Calculated properties

hexagonal Ti5Ru (space group P63/mmc, no. 194)
functional: r2SCAN
volume: 16.8 A^3/atom

trigonal SnGeSiO6 (space group P312, no. 149)
functional: r2SCAN
volume: 9.6 A^3/atom

monoclinic TiCl4 (titanium tetrachloride) (space group P21/c, no. 14)
functional: PBE
remark: it relaxed far from the starting structure
volume: 41.8 A^3/atom
experiment: volume 29.62 Å³/atom (150 K, diffraction)

orthorhombic Y3VO7 (space group C2221, no. 20)
functional: r2SCAN
volume: 12.7 A^3/atom

Cs2LiNp2S6 (space group C2/m)
functional: r2SCAN+rVV10
volume: 30.1 A^3/atom

Zr2NbAu (space group P4/mmm)
functional: PBEsol
volume: 19.3 A^3/atom

monoclinic Os2O5 (space group C2/m, no. 12)
functional: r2SCAN
volume: 12.9 A^3/atom

hexagonal TaN (tantalum nitride) (space group P-62m, no. 189), -1.6% isotropic strain within the (0001) plane
functional: TM
volume: 11.1 A^3/atom
experiment: unstrained TaN (P-62m): volume 11.34 Å³/atom (diffraction)

triclinic C12H22Cl2MgN10O6 (space group P-1, no. 2)
functional: r2SCAN+rVV10
volume: 9.9 A^3/atom

tetragonal La3Ni2N3P2 (space group I4/mmm, no. 139)
functional: r2SCAN
volume: 15.5 A^3/atom

monoclinic PbAc2MgO6 (space group P21/c, no. 14)
functional: r2SCAN
volume: 14.3 A^3/atom

tetragonal MnIn31O32 (space group I4mm, no. 107)
functional: HSEsol
volume: 17.6 A^3/atom

RuMo2Te4 (space group P1)
functional: r2SCAN+rVV10
volume: 25.2 A^3/atom

monoclinic CH6CdI3N3 (space group P21/c, no. 14)
functional: r2SCAN+rVV10
volume: 18.1 A^3/atom

orthorhombic Ag3PO4 (silver phosphate) (space group Pmn21, no. 31)
functional: r2SCAN
volume: 14.1 A^3/atom
experiment: Ag3PO4 (P-43n): volume 13.68 Å³/atom (diffraction)

tetragonal perovskite barium titanate
functional: MACE-MPA-0 (machine-learned potential)
volume: 13.4 A^3/atom
experiment: volume 12.85 Å³/atom (diffraction)

tetragonal MgAlGaSnAs4 (space group I-4, no. 82), at 3 GPa
functional: HISS
volume: 23.8 A^3/atom

orthorhombic YCr2Fe10 (space group Immm, no. 71)
functional: r2SCAN
volume: 13.3 A^3/atom

CaCo4As12 (space group Im-3)
functional: r2SCAN
volume: 16.9 A^3/atom

tetragonal Ba2TeO (space group P4/mmm, no. 123)
functional: PET-OMAD-S (machine-learned potential)
volume: 33.7 A^3/atom
experiment: Ba2TeO (P4/nmm): volume 31.49 Å³/atom (200 K, diffraction)

tetragonal SiO2 (silica) (space group I-42d, no. 122), +2% uniaxial deformation along [110]
functional: BKS (force field)
remark: doubtful
volume: 17.0 A^3/atom
experiment: unstrained SiO2 (P3121): volume 12.62 Å³/atom (diffraction)

YCo2B2 (space group I4/mmm)
functional: WC
volume: 11.5 A^3/atom
experiment: volume 11.84 Å³/atom (diffraction)

rhombohedral Ba4PuRu3O12 (space group R-3m, no. 166)
functional: r2SCAN
volume: 14.5 A^3/atom

orthorhombic V2Co3Ni (space group Cmmm, no. 65)
functional: r2SCAN
volume: 11.1 A^3/atom

LiCuP2 (space group C2/m)
functional: PET-MAD-S 1.6 (machine-learned potential)
volume: 17.9 A^3/atom

Ba2RhCuN (space group P4/mmm)
functional: r2SCAN+rVV10
volume: 24.2 A^3/atom

tetragonal Ga2AlP3 (space group I-4m2, no. 119)
functional: WC
volume: 20.6 A^3/atom

AlAs (space group I4/mmm)
functional: PBEsol
volume: 18.2 A^3/atom
experiment: AlAs (F-43m): volume 22.67 Å³/atom (diffraction)

MnTiSiO5 (space group P-1)
functional: r2SCAN+U
volume: 11.5 A^3/atom

K3Tm2YSe6 (space group C2/m)
functional: r2SCAN+rVV10
volume: 27.9 A^3/atom

trigonal Ti4Nb5 (space group P-3m1, no. 164)
functional: PET-MAD-S 1.6 (machine-learned potential)
volume: 17.6 A^3/atom

orthorhombic Ga2InNSb2 (space group Imm2, no. 44)
functional: HSE06
volume: 23.4 A^3/atom